At the r2SCAN meta-GGA level, hexagonal PdAu15 in #187 shows a compression modulus of 154 GPa.
According to MACE-MPA-0 (machine-learned potential), CrAu8 in I4/mmm has a compression modulus of 135 GPa.
At the r2SCAN meta-GGA level, orthorhombic Ru3PdAl4 in #47 shows a compression modulus of 209 GPa.
According to r2SCAN+rVV10, trigonal Cs3PrSb2O6 in #164 has a compression modulus of 40 GPa.
According to r2SCAN meta-GGA, 211 MAX phase Nb2AlC has a compression modulus of 185 GPa. When Nb2AlC (P63/mmc) is measured, the bulk modulus is 209 GPa (MAX phase).
At the r2SCAN meta-GGA level, triclinic Lu12Ta3MoO28 in #1 shows a compression modulus of 157 GPa.
At the r2SCAN meta-GGA level, ZrTiMo2Si2 in Pmn21 shows a compression modulus of 190 GPa.
At the PET-MAD-S 1.6 (machine-learned potential) level, tetragonal ordered Nb0.25Ta0.75 in #131 shows a compression modulus of 155 GPa.
According to r2SCAN meta-GGA, tetragonal ZnGa2GeN4 in #121 has a compression modulus of 193 GPa.
According to MACE-MPA-0 (machine-learned potential), Ca2In2O5 in I-42m has a compression modulus of 95 GPa.
At the r2SCAN meta-GGA level, tetragonal Fe2Rh5Zn in #139 shows a compression modulus of 218 GPa.
According to r2SCAN+rVV10, LaYSb in P4/nmm has a compression modulus of 61 GPa.
At the r2SCAN meta-GGA level, PrCu2Si2 in I4/mmm shows a compression modulus of 118 GPa.
According to DFT (PBEsol), Mg4Cd3O7 in I4/mmm has a compression modulus of 149 GPa.
At the r2SCAN meta-GGA level, cubic Zr6RhBi in #200 shows a compression modulus of 112 GPa.
According to r2SCAN meta-GGA, hexagonal PdCu2Zn6 in #189 has a compression modulus of 123 GPa.
At the r2SCAN meta-GGA level, cubic Au4Sn3 in #220 shows a compression modulus of 88 GPa.
According to DFT (PBEsol), trigonal Li3YAs2 in #164 has a compression modulus of 58 GPa.
According to r2SCAN+rVV10, La4PtTe2Se in P2/m has a compression modulus of 62 GPa.
At the r2SCAN meta-GGA level, orthorhombic LaNi2ZnAl4 in #71 shows a compression modulus of 97 GPa.
According to HSE06 hybrid DFT, tetragonal NiZnTe in #129 has a compression modulus of 89 GPa.
According to r2SCAN meta-GGA, monoclinic NdY3S6 in #11 has a compression modulus of 76 GPa.
At the r2SCAN meta-GGA level, Y3Sc4Rh4 in Immm shows a compression modulus of 94 GPa.
At the HSE06 hybrid DFT level, α-MoSi2 in I4/mmm shows a compression modulus of 230 GPa. Experimentally, MoSi2 (I4/mmm) has a bulk modulus of 193.5 GPa (tetragonal, about 96% dense, 6.041 g/cc).
At the r2SCAN+U level, tetragonal CaMg6VO8 in #123 shows a compression modulus of 158 GPa.
According to r2SCAN meta-GGA, rhombohedral BaCu3 in #166 has a compression modulus of 57 GPa.
According to DFT-LDA, LiCu2VSe2S2 in P2 has a compression modulus of 30 GPa.
At the r2SCAN+rVV10 level, zinc-blende manganese telluride shows a compression modulus of 42 GPa. Experimentally, MnTe (F-43m) has a bulk modulus of 37 GPa (film, from Brillouin-scattering elastic constants).
At the r2SCAN+rVV10 level, hexagonal ordered Ba0.5Ca0.5S in #194 shows a compression modulus of 53 GPa.
At the r2SCAN meta-GGA level, tetragonal BaLa2CoS5 in #140 shows a compression modulus of 63 GPa.
According to r2SCAN meta-GGA, trigonal RbInW2O8 in #164 has a compression modulus of 32 GPa.
According to rVV10, Reuss's bound, as under hydrostatic pressure, alunite (KAl3(SO4)2(OH)6) has a compression modulus of 63 GPa.